Computed values

Calculations on Nb4TiC3 (P63/mmc, #194) (under an applied pressure of 4 GPa) with PBEsol+DMFT yield an electronic heat capacity coefficient γ of 17.688 mJ/(mol K²).
Calculations on ordered VS1.5Se0.5 (P3m1, #156) (in the unit cell of Cr2S3Se) with PBEsol+DMFT yield an electronic heat capacity coefficient γ of 11.550 mJ/(mol K²).
Calculations on TaTiCoIn (P4mm, #99) with PBEsol+DMFT yield an electronic heat capacity coefficient γ of 15.812 mJ/(mol K²).
Calculations on FeB-type TiSi (Pnma) with PBEsol+DMFT yield an electronic heat capacity coefficient γ of 1.350 mJ/(mol K²).
Calculations on Pt2PdNi6(100) (P42/mnm, #136) (3.8 Å thick film) with PBEsol+DMFT yield an electronic heat capacity coefficient γ of 230.58 mJ/(mol K²).
With PBEsol+DMFT, we obtain for NiSiP2 (P-4m2, #115) (-1% (001) biaxial strain) an electronic heat capacity coefficient γ of 4.140 mJ/(mol K²).
With PBEsol+DMFT, we obtain for Hf2CoPd3Ge3 (Amm2, #38) (in the unit cell of Ti2CoPd3Ge3) an electronic heat capacity coefficient γ of 25.074 mJ/(mol K²).
Calculations on IrRu4Ag3 (P3m1) (on the lattice of IrCo4Ag3) with PBEsol+DMFT yield an electronic heat capacity coefficient γ of 12.320 mJ/(mol K²).
Calculations on WRu2Zn(110) (Fm-3m, #225) (4.3 Å thick film) with PBEsol+DMFT yield an electronic heat capacity coefficient γ of 8.364 mJ/(mol K²).
With PBEsol+DMFT, we obtain for MoSTe (P-6m2, #187) an electronic heat capacity coefficient γ of 1.650 mJ/(mol K²).
Calculations on B1 VC (+3.38% shear deformation between [110] and [001]) with PBEsol+DMFT yield an electronic heat capacity coefficient γ of 3.012 mJ/(mol K²). When unstrained VC (Fm-3m) is measured, the Sommerfeld coefficient is 3.14 mJ/(mol K²) (nearly stoichiometric, composition closest to 1:1).
Calculations on Heusler MgNi2In with PBEsol+DMFT yield an electronic heat capacity coefficient γ of 6.616 mJ/(mol K²).
Calculations on Nb2Ta (C2/m, #12) (uniaxial strain ε = +0.5% along [100]) with PBEsol+DMFT yield an electronic heat capacity coefficient γ of 10.020 mJ/(mol K²).
With PBEsol+DMFT, we obtain for Nb2PdS4 (P-1, #2) an electronic heat capacity coefficient γ of 9.373 mJ/(mol K²).
With PBEsol+DMFT, we obtain for CrP (I41md, #109) (in the unit cell of VP) an electronic heat capacity coefficient γ of 8.450 mJ/(mol K²).
Calculations on Co2ZrSi2 (I4/mmm, #139) with PBEsol+DMFT yield an electronic heat capacity coefficient γ of 7.400 mJ/(mol K²).
With PBEsol+DMFT, we obtain for V2Cr3Ru (R-3m, #166) an electronic heat capacity coefficient γ of 39.762 mJ/(mol K²).
With PBEsol+DMFT, we obtain for Ti2FeIr2PdAl2 (P-4m2, #115) an electronic heat capacity coefficient γ of 19.960 mJ/(mol K²).
Calculations on orthorhombic CaVO3 (Pnma, #62) (under an applied pressure of 4 GPa) with PBEsol+DMFT yield an electronic heat capacity coefficient γ of 9.215 mJ/(mol K²). In the lab, CaVO3 (Pnma) shows a Sommerfeld coefficient of 9.25 mJ/(mol K²) (below 20 K, by heat-pulse calorimetry, on a polycrystal).
With PBEsol+DMFT, we obtain for CoFe2Se4 (C2/m, #12) an electronic heat capacity coefficient γ of 34.006 mJ/(mol K²).
With PBEsol+DMFT, we obtain for PtNiGeSi (Pmm2, #25) an electronic heat capacity coefficient γ of 2.508 mJ/(mol K²).
With PBEsol+DMFT, we obtain for a free-standing 2D crystal of Ti3VTe8 (R-3m, #166) (2-layer slab) an electronic heat capacity coefficient γ of 42.73 mJ/(mol K²).
With PBEsol+DMFT, we obtain for Ta5Ru6Pt(001) (Immm, #71) (6.3 Å thick film) an electronic heat capacity coefficient γ of 27.65 mJ/(mol K²).
Calculations on MgNbCu4 (F-43m) with PBEsol+DMFT yield an electronic heat capacity coefficient γ of 15.216 mJ/(mol K²).
With PBEsol+DMFT, we obtain for NiV2Si2 (P4/mbm, #127) an electronic heat capacity coefficient γ of 11.580 mJ/(mol K²).
With PBEsol+DMFT, we obtain for LuFeSi (I4/mmm) an electronic heat capacity coefficient γ of 7.089 mJ/(mol K²).
Calculations on YRuPO (P4/nmm, #129) with PBEsol+DMFT yield an electronic heat capacity coefficient γ of 3.944 mJ/(mol K²).
Calculations on HfTiV2Ge2 (I4mm) with PBEsol+DMFT yield an electronic heat capacity coefficient γ of 9.924 mJ/(mol K²).
With PBEsol+DMFT, we obtain for Cr3W3Pt2 (R32, #155) an electronic heat capacity coefficient γ of 43.296 mJ/(mol K²).
Calculations on CoAu3Ni3 (Imm2, #44) with PBEsol+DMFT yield an electronic heat capacity coefficient γ of 86.73 mJ/(mol K²).
Calculations on Cu2MoBr6 (R-3) (on the lattice of Cu2MoCl6) with PBEsol+DMFT yield an electronic heat capacity coefficient γ of 44.595 mJ/(mol K²).
Calculations on Rh2ZnGa (P4/mmm) with PBEsol+DMFT yield an electronic heat capacity coefficient γ of 3.040 mJ/(mol K²).